Computed values

[r²SCAN+rVV10 with HSE06 band edges] Cd3SeS2 (#43), N atom occupying a Se lattice site (NSe) (remark: further charges may be stable): unpaired-electron count n_unp at a net charge of 0 = 1, unpaired-electron count n_unp at a net charge of -1 = 0.00
[r²SCAN+rVV10] AgSb5 (#65): (ρλ)_max (worst transport axis) = 12.3 ×10⁻¹⁶ Ω m²
[DFT-r2SCAN] HfMnSi (P-62m): Hf-site μ_spin magnitude (incl. SOC) = 0.25 Bohr magnetons, Mn-site μ_spin magnitude (incl. SOC) = 3.10 Bohr magnetons, total spin moment (SOC included) = 2.65 μB per formula unit
[r²SCAN+rVV10 shifted to the HSE06 gap] TaN3H9F5 (#14): refractive index in the long-wavelength limit = 1.58, high-frequency dielectric constant = 2.51, real refractive index (589 nm) = 1.60, long-wavelength birefringence = 0.016, birefringence at a wavelength of 589 nm = 0.017, Abbe's number = 67
[r²SCAN+rVV10 with HSE06 band edges] AlInAs2 (#160): p-type doping limit above the VBM = -0.48 eV, depth of the n-type pinning level below EC = -0.41 eV
[r²SCAN+rVV10] Cs2GeI2Br4 (#139): ⟨V_Bader⟩(Cs) = 37.5 Å3, ⟨V_Bader⟩(Ge) = 12.4 Å3, ⟨V_Bader⟩(I) = 45.1 Å3, ⟨V_Bader⟩(Br) = 36.8 Å3
[DFT-r2SCAN] AuRhMg2 (#123): width of the hyperbolic frequency range = 0.00 eV, average imaginary part of the interband relative permittivity (800–2500 nm) = 44
[r²SCAN+rVV10] SnRbSbTe3 (#11), 121Sb Mössbauer parameters: Sb isomer shift δ (vs. InSb) = -7.03 mm/s, nuclear quadrupole coupling constant of antimony = 1.10 mm/s, EFG tensor eigenvalue Vzz for Sb = -2.50 ×10²¹ V/m², Sb quadrupolar asymmetry parameter ηQ = 0.67
[DFT-r2SCAN] BiSnSc4N2 (#187): Sc 3d PDOS per atom integrated over occupied states = 1.7, Sc 3d-band center vs. EF (occupied states) = -2.67 eV, Sn 5s PDOS per atom integrated over occupied states = 1.5, Sn 5s-band center vs. EF (occupied states) = -7.48 eV, Sn 5p PDOS per atom integrated over occupied states = 2.9, Sn 5p-band center vs. EF (occupied states) = -2.83 eV
[r²SCAN+rVV10] V(110) [Im-3m] deposited on MoSe2(0001) [P63/mmc]: shortest interfacial contact distance = 2.43 Å, potential step due to the interface dipole = 0.479 eV
[DFT-r2SCAN] MgCaOS (#29): electron effective mass m* = 0.53 m_0
[DFT-r2SCAN] CdSrAsH (#186): electron effective mass for density of states calculations = 0.22 m_0, conduction band effective density of states Nc at 300 K = 2.5e+18 cm^-3, gap to the next-higher conduction band = 0.73 eV, effective mass of holes = 0.70 m_0, density of states effective mass of holes = 1.2 m_0, 300 K effective density of valence-band states NV = 3.2e+19 cm^-3
[DFT-HSE06] LaAsS3 (#33), (100) facet, terminated by S over S, from the bulk band edges: surface ionization potential = 5.83 eV
[DFT-PBEsol] IrRuNi4Al6 (I4mm): B0 = 191 GPa
[r²SCAN shifted to the HSE06 gap] Sr3PbC4O12 (#155): direct absorption edge (α = 1 μm⁻¹) = 5.77 eV, calculated optical absorption onset relative to Eg = 0.12 eV, direct absorption edge (α = 10 μm⁻¹) = 5.77 eV, direct absorption coefficient at 589 nm = 0.00 per μm, photovoltaic efficiency limit of a 0.5 μm film from direct optical transitions = 0.0 %
[r²SCAN and r²SCAN+rVV10] tungsten(VI) dichloride dioxide (#26): refractive index na (E ∥ a) = 1.785, refractive index for light polarized along the b axis = 1.884, nc = 1.944
[DFT-r2SCAN] SrLaNi8B2 (P6/mmm): B0 = 149 GPa
[DFT-r2SCAN] RhMgSr2O6 (#87), (100) facet, 8.3 Å film (remark: not the ground state): E_surf = 1.28 J m-2
[DFT-r2SCAN] ZnTiSc2C (#123): electronic density of states at the Fermi level N(EF) = 0.43 per eV per atom
[HSE06 + SOC] Al0.0625Ga0.9375As0.125Sb0.875–GaSb heterointerface, coherently strained to (001)-oriented GaSb: conduction band offset ΔEc (positive if lower in Al0.0625Ga0.9375As0.125Sb0.875) = 0.123 eV, valence band offset ΔEv (positive if lower in GaSb) = -0.042 eV, calculated band gap Eg of Al0.0625Ga0.9375As0.125Sb0.875 = 0.508 eV, calculated band gap Eg of GaSb = 0.589 eV
[DFT-r2SCAN] HfZrC2 (#160): lowest optical phonon frequency at Γ (imaginary shown as negative) = 60.09 1/cm
[DFT-HSE06] zinc-blende ZnSe (F-43m), Cl on Se's site next to interstitial H (remark: Cl_Se–H_i(+2) is lower with its parts further apart): complex binding energy ((Cl_Se–H_i)^•• formed from Cl_Se^• + H_i^•, isolated defects minus complex) = -0.45 eV
[DFT-r2SCAN] Al2NiHf3N (#227): Hf 5d projected DOS at the Fermi level (states/eV per Hf atom) = 0.39, Ni 3d projected DOS at the Fermi level (states/eV per Ni atom) = 0.15, Al 3p projected DOS at the Fermi level (states/eV per Al atom) = 0.075, N 2p projected DOS at the Fermi level (states/eV per N atom) = 0.031
[DFT-r2SCAN] Ga3Y3Si (#44): elastic stiffness C11 = 176 GPa, elastic stiffness C12 = 46.2 GPa, elastic stiffness C13 = 35.3 GPa, elastic stiffness C22 = 121 GPa, elastic stiffness C23 = 43.8 GPa, elastic stiffness C33 = 182 GPa
[r²SCAN+rVV10 with HSE06 band edges] SrCu2O2(101) [I41/amd]/ZnAl2Se4(100) [I-4] heterostructure: valence band offset ΔEv (positive if lower in ZnAl2Se4) = 1.55 eV, conduction band offset ΔEc (positive if lower in ZnAl2Se4) = 1.41 eV
[DFT-HSE06] SmNaSe2 (#166), electrons in the conduction band: maximum power factor divided by relaxation time at 300 K = 12 ×10¹⁰ W/(m K² s), maximum power factor divided by relaxation time at 600 K = 32 ×10¹⁰ W/(m K² s), maximum power factor divided by relaxation time at 900 K = 57 ×10¹⁰ W/(m K² s)
[r²SCAN+rVV10] C17H15BrO3 (#2): electron effective mass m* = 25.00 m_0
[DFT-r2SCAN] c-boron nitride: ⟨ε_static⟩ = 6.9, mean energy ⟨ħω⟩ of the polar phonon modes = 162 meV, average phonon energy = 107 meV [experimental value: static permittivity = 7.1 (300 K, infrared reflectivity)]
[DFT-r2SCAN] Ag2SrSe2 (#164): ΔHf = -1.03 eV/atom
[DFT-r2SCAN] Ca2ZnSi3 (Fmmm): surface energy of the most stable facet and termination = 0.70 J m-2
[DFT-HSE06] diamond (carbon), substitutional P dopant (PC): ZPL energy for hole capture by the 0 charge state = 4.69 eV, relaxation energy for hole capture in charge state 0 = 0.10 eV, mean phonon energy ħω for hole capture at q = 0 = 107 meV, lower limit on the Huang–Rhys factor for hole capture by a center of charge 0 = 0.9, ΔEb (classical, nonradiative hole capture, q = 0) = 54.06 eV, PL band maximum ħω_max for radiative capture of a VBM hole in charge state 0 = 4.59 eV
[HSE06 + SOC] MoWSe3S (#187), p-type transport: thermoelectric power (TEP) at 600 K with doping of 1e+18 per cubic centimetre = 490 μV K⁻¹, thermoelectric power (TEP) at 600 K with doping of 1e+19 per cubic centimetre = 296 μV K⁻¹, thermoelectric power (TEP) at 600 K with doping of 1e+20 per cubic centimetre = 137 μV K⁻¹, thermoelectric power (TEP) at 600 K with doping of 1e+21 per cubic centimetre = 66 μV K⁻¹